Laboratory data

LiZnN (F-43m, Z = 4, diffraction) | lab-measured | unit cell volume 116 Å³
Zn4(BO2)6O (sodalite type, I-43m, Z = 2) | lab-measured | unit cell volume 416 Å³
Cu2MgSnSe4 (tetragonal, I-42m, Z = 2) | lab-measured | unit cell volume 374 Å³
NiAs (hexagonal NiAs-type, P63/mmc, Z = 2, 300 K, powder XRD) | lab-measured | unit cell volume 57 Å³
Y2In (P63/mmc, Z = 2, powder) | lab-measured | unit cell volume 168 Å³
TiB2 (hexagonal, P6/mmm, 3 atoms per cell) | lab-measured | unit cell volume 26 Å³
KF (fcc, Fm-3m, Z = 4, 0 K, extrapolated from room temperature to static limit, zero-point motion removed) | lab-measured | unit cell volume 149 Å³
GdAsTe (Pnma, Z = 4, 153 K) | lab-measured | unit cell volume 304 Å³
Ta3Sn (A15, Pm-3n, 8 atoms per cell) | lab-measured | unit cell volume 147 Å³
GaMo3 (Pm-3n, Z = 2, 35 K, diffraction) | lab-measured | unit cell volume 120 Å³
NiI2 (CdCl2 type, R-3m, hexagonal axes, 9 atoms per cell, X-ray diffraction) | lab-measured | unit cell volume 258 Å³
SnO (P4/nmm, 4 atoms per cell, diffraction) | lab-measured | unit cell volume 70 Å³
TmPO4 (tetragonal, I41/amd, Z = 4) | lab-measured | unit cell volume 280 Å³
PrMo6S8 (rhombohedral, R-3, 45 atoms per cell, hexagonal axes) | lab-measured | unit cell volume 820 Å³
Li2WO4 (tetragonal, I41/amd, Z = 16) | lab-measured | unit cell volume 1200 Å³
Nd3NiGaSe7 (P63, Z = 2, powder XRD) | lab-measured | unit cell volume 579 Å³
CdAl12O19 (P63/mmc, Z = 2) | lab-measured | unit cell volume 620 Å³
Mo4ReSi3 (alloy, tetragonal D8m (W5Si3 type), I4/mcm, Z = 4, 300 K, powder XRD refinement) | lab-measured | unit cell volume 452 Å³
In2Pt (Fm-3m, Z = 4, diffraction) | lab-measured | unit cell volume 256 Å³
HgBa2Ca2Cu3O8 (Hg-1223, P4/mmm, 16 atoms per cell) | lab-measured | unit cell volume 236 Å³
TiO2 (P42/mnm, 6 atoms per cell, diffraction) | lab-measured | unit cell volume 62 Å³
TaC (fcc, Fm-3m, Z = 4) | lab-measured | unit cell volume 89 Å³
Cu12Sb4S13 (tetrahedrite, I-43m, Z = 2) | lab-measured | unit cell volume 1100 Å³
Co2FeSi (L2_1, Fm-3m, Z = 4) | lab-measured | unit cell volume 181 Å³